First-principles data

formula  space group  system  method  remark  result  experiment
Na(110) on top of B-ended CuAl2-type Mo₂B(001)  -  -  r2SCAN+rVV10  -  interfacial work of separation 1.48 J m⁻²; metal–substrate work of adhesion Wa (not exceeding 2σ_metal) 0.53 J m⁻²; wetting angle 0 deg; interlayer distance at the interface 2.10 Å  -
MnAl₃  I4/mmm, No. 139  -  DFT-r2SCAN  -  3d orbital population per Mn atom (occupied states) 5.9; Mn 3d-band center vs. EF (occupied states) -2.87 eV; 3p orbital population per Al atom (occupied states) 2.3; Al 3p-band center vs. EF (occupied states) -4.74 eV  -
Sr₂Ni(BO₃)₂  C2/m, No. 12  -  DFT-HSE06  -  calculated E_gap 5.4 eV  -
AgAu₈Zn₆  R-3, No. 148  -  DFT-r2SCAN  -  reflectivity at 450 nm 71 %; reflectivity at 550 nm 79 %; reflectivity at 633 nm 80 %; reflectivity at 650 nm 81 %  -
alpha-diplatinum silicide  -  at 600 K  DFT-r2SCAN  -  v_median of heat carriers along the axis of smallest κ 1.5 km/s; median relaxation time of heat-carrying phonons along the lowest-κ direction 4.2 ps  -
Zr₂Se  P6₃/mmc, No. 194  -  DFT-r2SCAN  -  interband contribution to ε2 at 0.5 eV 10; interband contribution to ε2 at 0.75 eV 11; interband contribution to ε2 at 1 eV 19; interband contribution to ε2 at 1.25 eV 19; interband contribution to ε2 at 1.5 eV 19; interband contribution to ε2 at 2 eV 21  -
Rb₂CoCl₅  P2/m, No. 10  -  r2SCAN+U+rVV10  -  main component Vzz of the EFG tensor at Co 10.0 ×10²¹ V/m²; η of the EFG at Co 0.06; magnitude of e²qQ/h at the Co site 102 MHz; highest-frequency Co NQR line 21.8 MHz  -
NaH₂PO₄ (sodium dihydrogen phosphate)  Fdd2, No. 43  -  DFT-PBEsol  -  mean atomic volume 10 Å3/atom  NaH2PO4 (P21/c): volume 11.51 Å³/atom (diffraction)
YPb₂  Cmcm, No. 63  -  DFT-r2SCAN  -  optical absorption per unit volume of a small spherical particle in water between 400 and 700 nm 17 μm²/μm³; optical absorption per unit volume of a small spherical particle in water between 700 and 1350 nm 4.5 μm²/μm³  -
Ag₂BO₂F  Cmcm, No. 63  -  r2SCAN + SOC  -  undoped a-axis Seebeck coefficient at 900 K -599 uV/K; intrinsic b-axis thermopower at 900 K -521 uV/K; thermoelectric power of the undoped crystal parallel to the c axis at 900 K -278 uV/K  -
SiO₂ (silica)  C222₁, No. 20  lithium at an interstitial site  r2SCAN with HSE06 band edges  further charges may be stable  unpaired electron number in the q = +1 state 0.00; unpaired electron number in the q = 0 state 1  -
Mn2InPaO6  R3  -  DFT-HSE06  -  calculated E_gap 3.7 eV  -
rhombohedral Y2Fe17N3  R-3m  -  r2SCAN + SOC  -  m_orb(N) for M ∥ c 0.002 μ_B  -
CoPdP  P4/nmm  -  r2SCAN + SOC  The undoped crystal's own electrons and holes change the coefficient by 10 μV/K or more up to 10²¹ per cm³ at 300 K, up to 10²¹ at 600 K and up to 10²¹ at 900 K, and the second set's often at heavier doping and lower temperature too. Those values, of which some even have their sign reversed, hang on the overlap, and on giving electrons and holes the same relaxation time. r2SCAN can close a real gap. HSE06 gives these bands no gap  intrinsic a-axis conductivity normalised by the relaxation time τ at 300 K 110 ×10¹⁸ per Ω m s; intrinsic a-axis conductivity normalised by the relaxation time τ at 600 K 120 ×10¹⁸ per Ω m s; intrinsic a-axis conductivity normalised by the relaxation time τ at 900 K 130 ×10¹⁸ per Ω m s; intrinsic electrical conductivity in the c direction divided by the relaxation time at 300 K 130 ×10¹⁸ per Ω m s; intrinsic electrical conductivity in the c direction divided by the relaxation time at 600 K 130 ×10¹⁸ per Ω m s; intrinsic electrical conductivity in the c direction divided by the relaxation time at 900 K 130 ×10¹⁸ per Ω m s  -
BaZnOS (barium zinc oxysulfide)  P3m1, No. 156  -  DFT (LDA)  -  lowest zone-centre optic mode frequency (negative when imaginary) 81.93 cm⁻¹  -
Sc0.5Lu1.5O3  Ia-3  random alloy  DFT-HSE06  -  calculated E_gap 5.6 eV  -
MgPt(BO₃)₂  R-3, No. 148  at 600 K  DFT-r2SCAN  -  frequency below which phonons contribute 50% of κL in 100 nm grains 112 cm⁻¹; frequency below which phonons contribute 90% of κL in 100 nm grains 285 cm⁻¹  -
LaBiO3  R3c  -  DFT-r2SCAN  -  powder SHG coefficient 6.21 pm/V; largest nonlinear optical coefficient d with fundamental and second harmonic polarised in the same direction 8.20 pm/V; Miller δ 0.091 pm/V  -
VMoNbC₃  Imm2, No. 44  -  PET-OMat-S (machine-learned potential)  -  compression modulus 291 GPa  -
W₂Fe₃Co  P6₃/mmc, No. 194  -  DFT-r2SCAN  -  average Bader charge of W 0.27 e; average Bader charge of Fe -0.06 e; average Bader charge of Co -0.37 e  -
Hg₂ZnTe₃  Imm2, No. 44  -  DFT-HSE06  -  calculated Eg (direct) 0.576 eV  -
La₃CrS₆  Pnnm, No. 58  -  DFT-r2SCAN  -  shortest Cr–S distance 2.36 Å; shortest La–S distance 2.86 Å  -
4H-SiC covered by amorphous Er₂Si₂O₇  -  -  DFT-r2SCAN  a learned potential made the glass  density of the dielectric 5.60 g/cm³; ion-clamped dielectric constant of the insulator 2.96  -
Hf₃Mn  Immm, No. 71  -  DFT-r2SCAN  -  average Bader charge of Hf 0.56 e; average Bader charge of Mn -1.68 e  -
LaAgIn₆  Cmmm, No. 65  -  DFT-r2SCAN  -  colour parameter L* 90; a* (CIELAB colour) -1; b* 2; C* 2  -
Ba2PtZn3  Fmmm  -  DFT-r2SCAN  -  elastic stiffness constant C44 9.5 GPa; elastic stiffness constant C55 11.2 GPa; elastic stiffness constant C66 10.7 GPa  -
V₉Ga₂Sn  Pmmm, No. 47  -  DFT-r2SCAN  -  average Bader charge of V 0.40 e; average Bader charge of Ga -1.15 e; average Bader charge of Sn -1.29 e  -
BaMg₂RuGa  P4/mmm, No. 123  -  DFT-r2SCAN  -  shortest Ru–Ga distance 2.45 Å; shortest Mg–Ru distance 2.54 Å; shortest Ba–Mg distance 3.53 Å  -
FeV3Sb2(PO4)6  P1  -  r2SCAN+U  -  Fe-projected spin moment magnitude from a calculation with spin-orbit coupling 3.93 μ_B; V-projected spin moment magnitude from a calculation with spin-orbit coupling 1.53 μ_B; net spin moment with SOC 3.00 μB per formula unit  -
TiN  P-6m2  -  DFT-r2SCAN  -  D_calc 5.257 g/cm³; ⟨dNN⟩ 2.148 Å; a-axis length 2.886 Å; lattice constant c 2.709 Å; average of the 6 shortest interatomic distances from the Ti site 2.148 Å  TiN (Fm-3m): density 5.3 g/cm³ (listed as bulk density)
NiIn₂  P4/mmm, No. 123  -  SevenNet-0 (machine-learned potential)  without LO-TO splitting  highest phonon wavenumber at q = 0 (without LO–TO splitting) 190 cm⁻¹  -
Sr₂PtCu₃Ge₄  P-4m2, No. 115  -  DFT-r2SCAN  -  spectral extent of optical hyperbolicity 0.00 eV; average interband contribution to Im(ε) in the 800–2500 nm range 33  -